First-principles data

According to PET-OMAD-S (machine-learned potential), Zr7TiSi8 (Cm) has an average volume per atom of 17.0 Å³/atom. According to DD-RSH-CAM, V_Mg in Mg2P4SiSn (I-4) (on the 2c site with fractional coordinates (0, 0.5, 0.25)) (remark: further charges may be stable) has a charge-state transition level (-/2-) referenced to the VBM of 1.19 eV and a charge-state transition level (-/2-) under the CBM of 1.31 eV. At the HSE06 with spin–orbit coupling level, holes in the valence band of As2Se2Te (R3m) shows a highest power factor normalised by the relaxation time at 300 K of 25 ×10¹⁰ W/(m K² s), a highest power factor normalised by the relaxation time at 600 K of 61 ×10¹⁰ W/(m K² s) and a highest power factor normalised by the relaxation time at 900 K of 95 ×10¹⁰ W/(m K² s). At the r2SCAN meta-GGA level, Co2Al2SnSi (Imma) shows a lowest q = 0 optical phonon frequency ν_opt (minus sign if imaginary) of 107.4 cm-1. At the r2SCAN+rVV10 level, Im-3m Fe(100) on C2/c Ba2ZnO3(001) shows a shortest distance across the interface of 1.90 angstrom and an interface dipole Δ of 1.93 eV. At the r2SCAN meta-GGA level, C15 Cr2Nb shows an unscreened Drude ħω_p of 4.04 eV, a lowest plasmon energy of 10.47 eV, a solar absorptance at zero transmittance of 38 %, a visible light transmittance of a 10 nm film of 8 % and an interband ε_2 averaged over 800–2500 nm of 37. At the r2SCAN with spin–orbit coupling level, CB electrons in SrTiO3 (STO) (Imma) shows a Seebeck coefficient at 600 K and a carrier concentration of 1e+18 cm⁻³ of -712 uV/K, a Seebeck coefficient at 600 K and a carrier concentration of 1e+19 cm⁻³ of -514 uV/K, a Seebeck coefficient at 600 K and a carrier concentration of 1e+20 cm⁻³ of -318 uV/K and a Seebeck coefficient at 600 K and a carrier concentration of 1e+21 cm⁻³ of -140 uV/K. According to optB88-vdW+SOC, full-Heusler Co2ScSn (under an applied pressure of 10 GPa) has a density of states within about 0.2 eV of the Fermi energy of 0.383 states/eV per atom, a largest local magnetic moment (spin contribution) of 0.597 μB and a maximum on-site orbital magnetic moment (absolute value) of 0.025 μB. Measurements on Co2ScSn (Fm-3m) at ambient pressure find an ordered moment of 0.55 μB (for Co, magnetization at 5 K). At the PBE0 level, Hg2SeTe (Cm) (remark: doubtful: the k-mesh, or the interpolation on it, may be too coarse) shows a computed bandgap energy of 0.64 eV. According to HSE06 hybrid DFT, Ba3O9U2Zn (P-3m1) has a computed E_g^dir of 3.82 eV. At the r2SCAN+rVV10 level, Ba4SiAs4 (P-43n) shows a phonon cut-off frequency ν_max of 349 cm-1, a centroid of the phonon DOS of 127 cm-1, a Debye temperature from the mean lattice vibrational frequency of 243 K, a width of the widest forbidden frequency range between phonon bands of 125 cm-1, a zero-point energy (ZPE) of 23.6 meV/atom and a c_v at 298 K of 0.245 kJ/(kg K). According to r2SCAN+rVV10 with HSE06 band edges, a trigonal HfSe2(0001)/tetragonal MgF2(110) junction has a valence band step from MgF2 to HfSe2 of 5.53 eV and a conduction band step from MgF2 to HfSe2 of -3.11 eV. At the r2SCAN+U level, F8Ni2Sr (C2) shows a linear pressure coefficient of E_g of -58.9 meV/GPa, a computed band-gap deformation potential dE_g/d ln V of 2.84 eV, a computed dE_g^dir/d ln V of 3.09 eV, a logarithmic volume derivative of the magnetic moment of 0.04 and a bulk modulus B of 48.2 GPa. According to r2SCAN+rVV10, C26H24N6O8 (P-1) has an average volume per atom of 8.7 Å³/atom. At the r2SCAN meta-GGA level, a chemically disordered alloy of BN0.031As0.969 (F-43m) shows an average volume per atom of 13.4 Å³/atom. At the r2SCAN meta-GGA level, BNNiZr (P4/nmm) (remark: metallic, and in good metals electrons carry most of the heat) shows a K/G of 1.69, a longitudinal elastic wave velocity (v_l) of 8.00 km/s, a transverse elastic wave velocity v_t of 4.60 km/s, a mean acoustic wave velocity of 5.11 km/s, a Θ_D of 702 K and a minimum lattice contribution to the thermal conductivity of 2.0 W/(m·K).